Computed values

r2SCAN meta-GGA gives Bi1 Lu1 O3 [R-3, No. 148] (pressure: 6 GPa) a lattice constant a of 5.869 Å, a lattice constant c of 14.09 Å, a density of 10.24 g/cm³, a mean distance to the nearest neighbour of 2.182 Å, a shortest distance from Lu to its first shell of neighbours of 2.165 Å and a longest distance from Lu to its first shell of neighbours of 2.272 Å.

r2SCAN meta-GGA gives Cu1 Pd1 V2 [P4/mmm, No. 123] a lattice constant a of 3.631 Å, a lattice constant c of 3.971 Å, a density of 8.622 g/cm³, a mean distance to the nearest neighbour of 2.567 Å, a shortest distance from V to its first shell of neighbours of 2.567 Å and a longest distance from V to its first shell of neighbours of 2.690 Å.

r2SCAN meta-GGA predicts that Ba4Ni [Fdd2] (+1% biaxial strain in the (001) plane) has a lattice constant a of 15.04 Å, a lattice constant b of 15.40 Å, a lattice constant c of 9.059 Å, a density of 3.851 g/cm³, a mean distance to the nearest neighbour of 3.065 Å and a shortest distance from Ni to its first shell of neighbours of 3.003 Å.

r2SCAN+D3 predicts that hexavanadium tridecaoxide (V6O13) [C2/m, No. 12] has a lattice constant a of 11.840 Å, a lattice constant b of 3.649 Å, a lattice constant c of 10.098 Å and a cell angle β of 100.75 degrees. As measured, it has a = 11.922, b = 3.68, c = 10.138 Å (on the paper's own axes).

r2SCAN meta-GGA predicts that TiCr2SiC4 [P3m1] has a lattice constant a of 3.207 Å, a lattice constant c of 9.777 Å, a density of 4.348 g/cm³ and a mean distance to the nearest neighbour of 1.907 Å.

HSE06+D3 predicts that montroydite (HgO) [Pnma] has a lattice constant a of 6.651 Å, a lattice constant b of 5.715 Å, a lattice constant c of 3.624 Å, a density of 10.44 g/cm³, a mean distance to the nearest neighbour of 2.029 Å and a shortest distance from Hg to its first shell of neighbours of 2.029 Å. Measurements on it find a = 6.612, b = 5.52, c = 3.521 Å (on the paper's own axes) and a density of 11.23 g/cm³ (orthorhombic).

HSE06 hybrid DFT gives a S substitutional on Br in Br3 Cl1 Fr4 [Pm-3m, No. 221] (substituted fraction x = 1/12) a lattice constant a of 7.422 Å, a mean distance from the doped site to its 6 nearest neighbours of 3.681 Å and a change in volume per atom of -0.394 %.

r2SCAN meta-GGA predicts that fergusonite lanthanum niobate ((001) biaxial strain, ε = +2.4%) has a lattice constant a of 7.585 Å, a lattice constant b of 11.85 Å, a lattice constant c of 5.364 Å, a density of 5.726 g/cm³, a mean distance to the nearest neighbour of 1.971 Å and a shortest distance from Nb to its first shell of neighbours of 1.863 Å. When LaNbO4 (C2/c) is measured, a = 7.358, b = 11.538, c = 5.213 Å (single crystal, single-crystal X-ray diffraction, on the paper's own axes). When unstrained LaNbO4 (monoclinic, C2/c) is measured, the density is 5.906 g/cm³ (powder, X-ray density, XRD unit cell).

r2SCAN meta-GGA gives Al3 Cu2 Ga1 [P-4m2, No. 115] a lattice constant a of 4.067 Å, a lattice constant c of 5.679 Å, a density of 4.910 g/cm³ and a mean distance to the nearest neighbour of 2.479 Å.

r2SCAN meta-GGA gives Te substituting for P (site 1 of 2) in Ga3Al2P2As3 [Cm] (1 in 6) a lattice constant a of 13.23 Å, a lattice constant b of 4.009 Å, a lattice constant c of 9.718 Å, a mean distance from the doped site to its 4 nearest neighbours of 2.687 Å and a change in volume per atom of 2.580 %.

r2SCAN meta-GGA predicts that As3N5 [C2/c] (at 5 GPa) has a lattice constant a of 8.740 Å, a lattice constant b of 6.088 Å, a lattice constant c of 9.734 Å, a density of 4.220 g/cm³, a mean distance to the nearest neighbour of 1.720 Å and a shortest distance from As to its first shell of neighbours of 1.657 Å.

r2SCAN meta-GGA predicts that MoPt2-type VNi2 ((010) biaxial strain, ε = +0.8%) has a lattice constant a of 2.523 Å, a lattice constant b of 3.492 Å, a lattice constant c of 7.597 Å, a density of 8.352 g/cm³, a mean distance to the nearest neighbour of 2.495 Å and a shortest distance from Ni to its first shell of neighbours of 2.491 Å. When VNi2 (Immm) is measured, a = 2.559, b = 3.549, c = 7.641 Å (diffraction, on the paper's own axes).

HSE06 hybrid DFT predicts that Mg2STe [P3m1] (-3% uniaxial strain along [0001]) has a lattice constant a of 4.329 Å, a lattice constant c of 13.56 Å, a density of 3.143 g/cm³, a mean distance to the nearest neighbour of 2.544 Å, a shortest distance from Mg to its first shell of neighbours of 2.404 Å and a longest distance from Mg to its first shell of neighbours of 2.784 Å.

r2SCAN meta-GGA predicts that a Zn substitutional on In in C2 In1 S1 Sc4 [P-6m2, No. 187] (substituted fraction x = 1/4) has a lattice constant a of 3.395 Å, a lattice constant c of 13.55 Å, a mean distance from the doped site to its 12 nearest neighbours of 3.315 Å and a change in volume per atom of -0.777 %.

r2SCAN meta-GGA gives Sn1 Y1 [P21/m, No. 11] a lattice constant a of 4.495 Å, a lattice constant b of 4.293 Å, a lattice constant c of 6.136 Å, a density of 6.257 g/cm³, a mean distance to the nearest neighbour of 3.065 Å and a mean distance from Sn to its 9 nearest neighbours of 3.178 Å.

r2SCAN meta-GGA gives As1 In6 P4 Sb1 [Cm, No. 8] ((010) biaxial strain, ε = +1.5%) a lattice constant a of 22.55 Å, a lattice constant b of 4.235 Å, a lattice constant c of 7.522 Å, a density of 4.949 g/cm³, a mean distance to the nearest neighbour of 2.604 Å and a shortest distance from Sb to its first shell of neighbours of 2.751 Å.

DFT (PBEsol) predicts that nickel monosilicide (NiSi) [Pmmn, No. 59] has a lattice constant a of 2.956 Å, a lattice constant b of 3.272 Å, a lattice constant c of 4.673 Å, a density of 6.377 g/cm³ and a mean distance to the nearest neighbour of 2.332 Å. Experimentally, NiSi (Pmmn) has a = 3.027 Å (powder XRD, on the paper's own axes). Experimentally, NiSi (B31 (MnP type), Pnma) has a density of 5.86 g/cm³.

r2SCAN meta-GGA gives Ge6 Si1 Sn5 [P3m1, No. 156] ((0001) biaxial strain, ε = -1%) a lattice constant a of 4.224 Å, a lattice constant c of 21.02 Å, a density of 5.404 g/cm³, a mean distance to the nearest neighbour of 2.545 Å, a shortest distance from Si to its first shell of neighbours of 2.538 Å and a longest distance from Si to its first shell of neighbours of 2.607 Å.

HSE06+D3 gives C7H9NO2S [P1] a lattice constant a of 5.116 Å, a lattice constant b of 8.152 Å, a lattice constant c of 9.714 Å, a density of 1.473 g/cm³, a mean distance to the nearest neighbour of 1.157 Å and a shortest distance from N to its first shell of neighbours of 1.016 Å. Experiment gives C7H9NO2S (P1) a = 5.156, b = 8.325, c = 9.858 Å (single crystal, 295 K, single-crystal X-ray diffraction, on the paper's own axes).

r2SCAN+D3(BJ) predicts that Hf2SnS2Se4 [Cm] has a lattice constant a of 6.444 Å, a lattice constant b of 3.726 Å, a lattice constant c of 18.31 Å, a density of 6.464 g/cm³, a mean distance to the nearest neighbour of 2.621 Å and a mean distance from Hf to its 6 nearest neighbours of 2.633 Å.

r2SCAN meta-GGA predicts that HfTi2N [Cmc21] has a lattice constant a of 3.125 Å, a lattice constant b of 15.38 Å, a lattice constant c of 4.946 Å, a density of 8.052 g/cm³ and a mean distance to the nearest neighbour of 2.125 Å.

rVV10 gives iodyl fluoride (IO2F) [Cc, No. 9] ((010) biaxial strain, ε = +1%) a lattice constant a of 8.564 Å, a lattice constant b of 5.451 Å, a lattice constant c of 5.869 Å, a density of 4.589 g/cm³, a mean distance to the nearest neighbour of 1.885 Å and a shortest distance from O to its first shell of neighbours of 1.790 Å.

r2SCAN meta-GGA predicts that Ag1 O2 Y1 [P63/mmc, No. 194] has a lattice constant a of 3.504 Å, a lattice constant c of 12.41 Å, a density of 5.760 g/cm³, a mean distance to the nearest neighbour of 2.113 Å, a shortest distance from Y to its first shell of neighbours of 2.276 Å and a longest distance from Y to its first shell of neighbours of 2.276 Å.

r2SCAN meta-GGA predicts that Sn substituting for Al in Ag2ZnAlTe4 [I-4] (1 in 4) has a lattice constant a of 6.337 Å, a lattice constant c of 12.23 Å, a mean distance from the doped site to its 4 nearest neighbours of 2.793 Å and a change in volume per atom of 1.440 %.